monoclinic copper manganese oxide CuMnO2 [C2/m] / r2SCAN+U / bulk over shear modulus 2.83 / longitudinal sound speed 5.92 km/s / transverse sound speed 2.90 km/s / mean sound speed 3.26 km/s / Debye temperature 429 K / minimum lattice thermal conductivity 1.3 W/(m K)
monoclinic K3Ta2AsS11 [Cc] / r2SCAN / bulk modulus 17 GPa
monoclinic thallium barium manganese chloride Tl2BaMnCl6 [P21/c] / r2SCAN+U+rVV10 / field gradient Vzz (Mn) 0.48 ×10²¹ V/m² / field gradient's asymmetry (Mn) 0.73 / quadrupole coupling size (Mn) 3.82 MHz / highest NQR line (Mn) 1.05 MHz
orthorhombic CaLaAuSSe2 [Cmcm] / PET-MAD-S 1.6 (machine-learned potential) / volume 25 Å³/atom
Ga2SnGeS6 [Fdd2] / BEEF-vdW / lattice constant a 7.348 Å / lattice constant b 46.360 Å / lattice constant c 12.029 Å [measured: a = 7.229, b = 45.366, c = 11.607 Å (298 K, diffraction, on the paper's own axes)]
tetragonal copper magnesium tin telluride Cu2MgSnTe4 [I-4], interstitial hydrogen (H_i), Δμ at the growth limit of lowest defect ΔHf / r2SCAN+rVV10 with HSE06 band edges / formation energy with Fermi level at valence band top (charge +1) 1.32 eV / formation energy with Fermi level at valence band top (charge 0) 2.01 eV / formation energy with Fermi level at valence band top (charge -1) 3.08 eV
TiSi (110) [Pnma]/Nb5Te4 (100) [I4/m] / r2SCAN+rVV10 / work of separation 0.95 J/m² / shortest distance across 2.47 Å / contact potential 0.04 eV
monoclinic intermetallic Rh3Ir2Pt4 [C2/m] / r2SCAN / states at the Fermi level per eV per atom of its element (Rh 4d) 1.69 / states at the Fermi level per eV per atom of its element (Ir 5d) 1.66 / states at the Fermi level per eV per atom of its element (Pt 5d) 1.07
monoclinic Rb2Li2GeS4 [C2/c] / r2SCAN+rVV10 / nearest neighbours (Ge–S) 2.18 Å / nearest neighbours (Li–S) 2.36 Å / nearest neighbours (Rb–S) 3.32 Å
rhombohedral aluminum rhodium fluoride AlRhF6 [R-3], ε_[1-100] = +3%, uniaxial / PBEsol / lowest optical phonon at the zone centre (negative if imaginary) 144.7 cm⁻¹ / mean electronic relative permittivity 2.933 / long-wavelength refractive index (mean over directions) 1.713
Pd7GeP2 [I4/mmm] / r2SCAN / colour CIELAB (L*) 81 / colour CIELAB (a*) -2 / colour CIELAB (b*) 9 / colour CIELAB (C*) 9
triclinic chromium vanadium sulfide CrV3S6 [P-1] / r2SCAN / formation energy -1.1 eV/atom
orthorhombic Y2Sc4SiS5 [Cmmm] / r2SCAN / magnetic moment 0.0 μB/atom
B2 TiCo / revPBE+D3 / elastic constant C33 277 GPa / elastic constant C44 81.1 GPa / elastic constant C66 81.1 GPa [measured: C44 = 68 GPa (rectangular parallelepiped resonance)]
NaCuZrSe3 [Pnma] / r2SCAN / electrons per atom (filled shells, Cu 3d) 9.7 / band centre from the valence band top (filled shells, Cu 3d) -2.49 eV / electrons per atom (filled shells, Zr 4d) 2.7 / electrons per atom (filled shells, Se 4p) 4.8 / band centre from the valence band top (filled shells, Se 4p) -3.14 eV
tetragonal silver zinc gallium sulfide AgZn2GaS4 [I-42m] / mBJ / electron effective mass 0.27 m_e